DFT results

crystal & symmetry & case & experiment & method & result \\
\hline
BiB2O4F & P32 & interstitial O, in the growth that favours it most & - & r2SCAN with HSE06 band edges & E$_{form}$ at the VBM (q = +2) 0.77 eV; E$_{form}$ at the VBM (q = +1) 1.46 eV; E$_{form}$ at the VBM (q = -1) 6.03 eV \\
CuMgScTe$_{3}$ & P2$_{1}$/m & - & - & r2SCAN+rVV10 & m$_{e}$* (DOS) 0.91 m0; 300 K effective density of conduction-band states N$_{C}$ 2.2e+19 cm⁻³; energy distance from the lowest conduction band to the next 0.25 eV; hole eff. mass 0.50 m0; m*$_{DOS}$,h 2.1 m0; N$_{v}$ at 300 K 7.9e+19 cm⁻³ \\
NiSn & P6/mmm & - & - & HSE03 & theoretical E$_{g}$ 0.00 eV \\
alpha-manganese(IV) oxide & - & - & - & r2SCAN+U & 3d orbital population per Mn atom (occupied states) 4.8; DOS-weighted average of E − E$_{VBM}$ over occupied Mn 3d states -4.03 eV; 2p orbital population per O atom (occupied states) 4.9; DOS-weighted average of E − E$_{VBM}$ over occupied O 2p states -3.09 eV \\
CuKS$_{4}$Y$_{2}$(130) slab & Cmcm & top layer half a plane of Cu, then K & - & DFT-r2SCAN & Cu surface-atom displacement along the outward normal, referenced to the slab center -0.52 Å \\
K3Na3ScBr8 & R-3m & - & - & r2SCAN+rVV10 & CBM effective mass 9.50 m0 \\
Cs$_{2}$F$_{12}$YZn$_{3}$ & R$\bar{3}$m & - & - & DFT-r2SCAN & main component V$_{zz}$ of the EFG tensor at Cs -1.11 ×10²¹ V/m²; EFG asymmetry parameter η at the Cs site 0.00; magnitude of C$_{Q}$(Cs) 0.092 MHz; highest Cs NQR frequency 0.020 MHz; main component V$_{zz}$ of the EFG tensor at Y 6.41 ×10²¹ V/m²; EFG asymmetry parameter η at the Y site 0.00 \\
GeMn$_{2}$ & P6$_{3}$/mmc & biaxial ε$_{∥}$ = +1%, (0001) plane & - & r2SCAN+SOC & mean density of states in a window of roughly ±0.2 eV centred on E$_{F}$ 0.557 states/eV per atom; highest spin magnetic moment among all atomic sites 3.452 μ_B; maximum on-site orbital magnetic moment (absolute value) 0.014 μ_B \\
C7H8O5 & C2/c & - & - & r2SCAN+rVV10 & distance to the convex hull 232 meV/atom; cohesive energy (E$_{coh}$) 4.86 eV/atom; density 1.66 g/cm3 \\
LiInI4 & P21/c & - & - & r2SCAN+rVV10 & elastic modulus c$_{44}$ 7.0 GPa; elastic modulus c$_{55}$ 8.4 GPa; elastic modulus c$_{66}$ 5.5 GPa; elastic modulus c$_{15}$ 3.0 GPa; elastic modulus c$_{25}$ -1.4 GPa; elastic modulus c$_{35}$ 0.5 GPa \\
strontium gallium tantalate & I4/m & antisite Ga on the Ta sublattice & - & r2SCAN with HSE06 band edges & (−/2−) charge transition level above the VBM 1.22 eV; (−/2−) charge transition level below the CBM 4.44 eV \\
AlInN$_{2}$Zr$_{4}$ & P$\bar{6}$m2 & - & - & DFT-r2SCAN & color coordinate L* 78; a* -2; CIELAB b* -2; C* 3 \\
MgOSc$_{2}$ & R3m & - & - & DFT-r2SCAN & lowest ω$_{opt}$(Γ) (< 0 if imaginary) 114.0 1/cm \\
GaInSb$_{2}$Te$_{6}$ & Imm2 & - & - & DFT-PBEsol & average volume per atom 29.4 Å3/atom \\
N$_{3}$TaZn$_{2}$ & Cmc2$_{1}$ & - & N3TaZn2 (alloy, P63mc): band gap 2.4 eV (film, UV-Vis absorption) & DFT-HSE06 & theoretical E$_{g}$ 3.51 eV \\
CaMg3Pd2 & P6/mmm & - & - & DFT-r2SCAN & magnitude of C$_{Q}$(Mg) 10.8 MHz; highest Mg NQR frequency 3.23 MHz; main component V$_{zz}$ of the EFG tensor at Pd 3.60 ×10²¹ V/m²; EFG asymmetry parameter η at the Pd site 0.00; magnitude of C$_{Q}$(Pd) 57.5 MHz; highest Pd NQR frequency 17.2 MHz \\